Reported measurements

According to lab measurements, Mg3Sb1.4925Bi0.4975Te0.01 (P-3m1) has a bulk modulus of 47.5 GPa.